Calculated properties

At the MACE-MPA-0 (machine-learned potential) level, cubic F<sub>2</sub>Hg (-0.8% uniaxial strain along [111]) shows a volume per atom of 15.2 Å^3/atom. When unstrained F2Hg (Fm-3m) is measured, the volume is 14.17 Å³/atom (diffraction).

According to r2SCAN, GeK<sub>2</sub>Pt (space group P-3m1) has a volume per atom of 32.8 Å^3/atom.

According to r2SCAN+rVV10, InRbSe<sub>6</sub>Sn<sub>2</sub> (space group P1) has a computed bandgap of 1.64 eV.

At the HSE06, of the electrons alone, at long wavelengths level, NaO<sub>2</sub>Sb (space group C2/c) shows a n<sub>max</sub> − n<sub>min</sub> of 0.190 and a refractive index (RI) of 1.903.

According to a study of an altermagnet's splitting in HSE06 (with r2SCAN+U's k-mesh correction), Mn2HF3 (space group P-421m) (remark: from a coarse k-mesh) has a mean altermagnetic spin-splitting energy calculated with the HSE06 hybrid functional of 0.171 eV.

At the r2SCAN+U level, CrFO (space group Pmn2<sub>1</sub>) shows a largest atomic magnetic moment of 2.32 Bohr magnetons, a μ<sub>0M</sub> of 0.00 T and an energy of the lowest non-ferromagnetic order relative to the ferromagnetic state of -9 meV per magnetic atom.

According to r2SCAN+U, MnNiO<sub>6</sub>Tl<sub>2</sub> (space group R-3) has a ρ<sub>calc</sub> of 9.26 g/cc and a formation energy with respect to competing phases of 40 meV per atom.

According to r2SCAN+U, B<sub>3</sub>CrO<sub>6</sub> (space group P6<sub>3</sub>/mmc) has a computed minimum vertical gap between the valence and conduction bands of 3.62 eV.

At the PBEsol level, ordered Ga<sub>0.2</sub>Al<sub>0.8</sub>P (space group Cm) shows a ΔH<sub>f</sub> of -0.54 eV atom⁻¹.

At the PBEsol level, ordered Na<sub>0.5</sub>Li<sub>0.5</sub>S (space group P6<sub>3</sub>/mmc) shows a lowest optical phonon frequency at Γ (imaginary shown as negative) of -49.57 cm-1.

According to r2SCAN+D4, 1T-HfSe2 (space group P-3m1) has a net magnetic moment μ of 0.00 μB per atom.

At the r2SCAN level, Rb2PtH2 (space group I4/mmm) shows a ρ<sub>calc</sub> of 5.26 g/cc and an atomization energy per atom of 2.73 eV atom⁻¹.

According to r2SCAN, ThRhPtSi (space group Cmcm) has a computed bandgap of 0.00 eV.

According to PBEsol, C<sub>2</sub>La<sub>2</sub>Te (space group P3<sub>1</sub>21) has a net magnetic moment μ of 0.00 μB per atom.

At the SevenNet-0 (machine-learned potential) level, Sc2AlGaO6 (space group R3) shows a ΔH<sub>f</sub> of -2.98 eV atom⁻¹.

At the PBE+D3(BJ) level, an atomically thin sheet of Au<sub>2</sub>S<sub>4</sub>W (space group P-42m) (1 layer) shows a cleavage energy E<sub>cl</sub> of 0.36 J/m^2.